According to r2SCAN+SOC, Ag3AuInSn (P3m1) (remark: doubtful: it includes the strain energy of another functional's geometry) has a heat of formation of 0.06 eV atom⁻¹.

According to DFT-r2SCAN, a neutral In vacancy (V_In) in In₂OY₄ (No. 11) (2e site (0.69, 0.25, 0.03), under In-rich conditions) has an unrelaxed defect formation energy of 2.60 eV and a total magnetic moment change ΔM of 1.8 μB.

At the WC level, Cu₃PtRh₃ (No. 160) (remark: doubtful: it includes the strain energy of another functional's geometry) shows a heat of formation of 0.06 eV atom⁻¹.

According to DFT-HSE06, H₄S₃Sr (No. 26) has a computed band gap E_g of 4.96 eV.

According to DFT-r2SCAN, Ni₂Pd₃Ti₄ (No. 12) has a mean atoms-in-molecules (AIM) charge on Ti of 1.30 e, a mean atoms-in-molecules (AIM) charge on Ni of -0.84 e and a mean atoms-in-molecules (AIM) charge on Pd of -1.18 e.

At the DFT-r2SCAN level, CeTh3S8 (I4/mmm) shows a volume of 24.5 Å³ per atom.

At the r2SCAN+rVV10 level, AgTe2 (Pa-3) shows a mean atoms-in-molecules (AIM) charge on Ag of 0.18 e and a mean atoms-in-molecules (AIM) charge on Te of -0.09 e.

According to DFT-r2SCAN, trinickel boride (Ni₃B) (No. 82) has an imaginary part of the dielectric constant due to interband transitions at 0.5 eV of 125, an imaginary part of the dielectric constant due to interband transitions at 0.75 eV of 85, an imaginary part of the dielectric constant due to interband transitions at 1 eV of 55, an imaginary part of the dielectric constant due to interband transitions at 1.25 eV of 36, an imaginary part of the dielectric constant due to interband transitions at 1.5 eV of 25 and an imaginary part of the dielectric constant due to interband transitions at 2 eV of 16.

According to r2SCAN+U, F₆Fr₂KMo (No. 225) has an energy above the ground-state hull of 0.0 meV per atom, a ρ of 5.74 g/cm³ and a spin-orbit-corrected formation energy per atom of -3.004 eV atom⁻¹.

According to DFT-r2SCAN, the (001) facet of AuY (No. 63) (AuY-terminated, with AuY beneath) has a directionally averaged tensile surface stress of 0.9 N/m.

At the DFT-r2SCAN level, B₂Fe₂Zr (No. 139) shows a saturation magnetic polarisation J_s of 0.86 T and an electron spin polarisation at ε_F of 15 %.

According to DFT-HSE06, Be₂MgSe₃ (No. 36) has a computed band gap E_g of 4.37 eV.

At the r2SCAN+rVV10 level, aluminum thiophosphate (AlPS₄) (No. 12) shows a volume of 20.4 Å³ per atom. When AlPS4 (P222) is measured, the volume is 23.99 Å³/atom (diffraction).

At the DFT-PBEsol level, La₂Ni₃Si₂ (No. 14) shows an electron–phonon coupling constant λ of 0.48, a proportion of the total e-ph coupling strength λ carried by the three lowest-lying branches of 10 %, a superconducting critical temperature T_c of 0.74 K, an anisotropic T_c of 0.75 K, a McMillan superconducting critical temperature of 0.87 K and an Allen–Dynes T_c of 0.89 K.

At the DFT-PBEsol level, AlCWZr (No. 164) shows a lowest Γ-point phonon frequency excluding acoustic modes (imaginary reported as negative) of 70.57 cm^-1, an ab-plane electron-phonon resistivity at room temperature of 23.14 μΩ-cm, a c-axis electron-phonon resistivity at room temperature of 124.4 μΩ-cm and an electron mean free path at room temperature of 6.665 nm.

At the DFT-r2SCAN level, Ga₂MgNiPd₄ (No. 123) shows an imaginary part of the dielectric constant due to interband transitions at 0.5 eV of 53, an imaginary part of the dielectric constant due to interband transitions at 0.75 eV of 70, an imaginary part of the dielectric constant due to interband transitions at 1 eV of 55, an imaginary part of the dielectric constant due to interband transitions at 1.25 eV of 50, an imaginary part of the dielectric constant due to interband transitions at 1.5 eV of 45 and an imaginary part of the dielectric constant due to interband transitions at 2 eV of 16.

At the r2SCAN+rVV10 level, BiCsNa (No. 2) shows an electron effective mass for density of states calculations of 0.35 m0, a N_C (300 K) of 5.2e+18 cm^-3, an energy distance from the lowest conduction band to the next of 1.46 eV, a hole eff. mass of 1.3 m0, a valence band DOS mass of 2.6 m0 and an effective density of states in the valence band at room temperature of 1e+20 cm^-3.

According to PET-OMAD-S (machine-learned potential), CdO₆Zn₅ (No. 21) has a volume of 12.4 Å³ per atom.

According to DFT-r2SCAN, CsTiON (Pca21) has a principal EFG component V_zz at the N site of 0.91 ×10²¹ V/m², an EFG asymmetry parameter η at the N site of 0.44, an absolute value of eQV_zz/h at the nitrogen nucleus of 0.450 MHz and a highest N NQR frequency of 0.387 MHz.

At the DFT-HSE06 level, the Te 3d5/2 core level of hexagonal GaTe (P63/mmc) shows an E_B referred to the valence-band maximum (VBM) of 569.93 eV.

According to DFT-r2SCAN, aluminum oxide (Al₂O₃) (No. 12) has a pressure coefficient of the band gap dE_g/dP of 56.5 meV/GPa, a computed bandgap volume deformation potential α_V of -7.99 eV, a computed V(∂E_g^dir/∂V) of -7.99 eV and a bulk modulus of elasticity of 141 GPa. Experiment gives Al2O3 (corundum, R-3c) a bulk modulus of 250 GPa.

At the DFT-r2SCAN level, AuGeSi (Amm2) shows an Au-5d N(E_F) per eV per Au atom of 0.032, a Ge-4s N(E_F) per eV per Ge atom of 0.041, a Ge-4p N(E_F) per eV per Ge atom of 0.17 and a Si-3p N(E_F) per eV per Si atom of 0.12.

At the r2SCAN+rVV10 level, Rb3AlBi2 (Ibam) shows a Rb 4p orbital occupancy per atom of 6.0, an occupied Rb 4p band center relative to the valence band maximum of -12.35 eV, an Al 3p orbital occupancy per atom of 1.9, a Bi 6s orbital occupancy per atom of 1.7, an occupied Bi 6s band center relative to the valence band maximum of -9.99 eV and a Bi 6p orbital occupancy per atom of 4.2.

According to DFT-r2SCAN, CoCu (No. 166) has a Co-3d N(E_F) per eV per Co atom of 0.66 and a Cu-3d N(E_F) per eV per Cu atom of 0.12.